Values from experiment

Al6C3N2 (15R, R-3m, hexagonal axes, 33 atoms per cell) was studied experimentally, and its cell volume equals 365.7 Å³.

As measured, UFe3B2 (P6/mmm, Z = 1, X-ray diffraction) is found to have a cell volume of 66.22 Å³.

NH4H2PO4 (H2_2 (KH2PO4 type), I-42d, 48 atoms per cell) was studied experimentally, and its cell volume equals 429.8 Å³.

Cs2ZrI6 (K2PtCl6 type, Fm-3m, 36 atoms per cell) was studied experimentally, and its cell volume equals 1566 Å³.

TlCu2S2 (I4/mmm, 10 atoms per cell) was studied experimentally, and its cell volume equals 190.9 Å³.

As measured, C14H9N3 (P-1, 52 atoms per cell, 273 K, diffraction) is found to have a cell volume of 525.6 Å³.

C6H13O2N3S (P-1, 50 atoms per cell, 173 K, diffraction) was studied experimentally, and its cell volume equals 462.4 Å³.

As measured, Tm3Fe5O12 (garnet, Ia-3d, 160 atoms per cell, 298 K) is found to have a cell volume of 1875 Å³.